Simulation summary

DFT (r2SCAN) predicts that Cd$_{2}$ZnS$_{2}$Te (P3m1) (ε_[1$\bar{1}$00] = +1.5%, uniaxial) has a unit-cell parameter a of 4.224 Å, a unit-cell edge length c of 10.43 Å, a theoretical density of 5.020 g cm⁻³, a mean nearest-neighbor separation of 2.532 Å, a smallest first-neighbour distance of sulfur of 2.486 Å and a distance from sulfur to the furthest atom in its first coordination sphere of 2.567 Å.

DFT (r2SCAN) gives a zinc-for-gallium substitution ($\mathrm{Zn_{Ga}}$) in CrPt$_{6}$Ga (P4/mmm) (1 out of 4) a unit-cell parameter a of 3.906 Å, a unit-cell edge length c of 7.789 Å, a ⟨d⟩ from the doped site to its 12 NNs of 2.763 Å and a relative change in mean atomic volume of -0.229 %.

DFT (r2SCAN) gives B2 IrAl (Pm$\bar{3}$m) ((111) biaxial strain, ε = -0.75%) a unit-cell parameter a of 2.984 Å, a theoretical density of 13.69 g cm⁻³, a mean nearest-neighbor separation of 2.577 Å, a smallest first-neighbour distance of aluminum of 2.577 Å, a distance from aluminum to the furthest atom in its first coordination sphere of 2.607 Å and a perpendicular strain ε$_{⊥}$ along the (111) normal of 0.544 %. Experimentally, unstrained IrAl (Pm-3m) has a = 2.987 Å. Experimentally, unstrained IrAl (Pm-3m) has a density of 13.709 g/cm³ (X-ray).

DFT (r2SCAN) predicts that PbMgSSe (R3m) (at 4 GPa) has a unit-cell parameter a of 3.922 Å, a unit-cell edge length c of 79.63 Å, a theoretical density of 6.434 g cm⁻³, a mean nearest-neighbor separation of 2.755 Å, a smallest first-neighbour distance of lead of 2.878 Å and a distance from lead to the furthest atom in its first coordination sphere of 2.990 Å.

DFT (r2SCAN) gives NbWGe$_{2}$Si$_{2}$ (C2/m) ((001) biaxial strain, ε = -0.8%) a unit-cell parameter a of 8.696 Å, a b-axis length of 3.273 Å, a unit-cell edge length c of 6.637 Å, a theoretical density of 9.046 g cm⁻³, a mean nearest-neighbor separation of 2.657 Å and a smallest first-neighbour distance of niobium of 2.707 Å.

DFT (r2SCAN) predicts that In$_{3}$Ga$_{3}$Al$_{4}$P$_{6}$Sb$_{4}$ (Cm) has a unit-cell parameter a of 34.06 Å, a b-axis length of 4.145 Å, a unit-cell edge length c of 7.192 Å, a theoretical density of 4.375 g cm⁻³, a mean nearest-neighbor separation of 2.474 Å and a β (conventional cell) of 93.90 °.

optB86b-vdW gives rock-salt PbSe (Fm-3m) a unit-cell parameter a of 6.154 Å. In experiments on it, a = 6.124 Å (halite, 298 K).

DFT (r2SCAN) gives RuAl$_{2}$ (I4/mmm) (ε_[110] = -0.75%, uniaxial) a unit-cell parameter a of 3.112 Å, a unit-cell edge length c of 8.465 Å, a theoretical density of 6.280 g cm⁻³, a mean nearest-neighbor separation of 2.571 Å, a smallest first-neighbour distance of ruthenium of 2.571 Å and a distance from ruthenium to the furthest atom in its first coordination sphere of 3.112 Å. When unstrained RuAl2 (Fddd) is measured, the density is 6.206 g/cm³ (X-ray).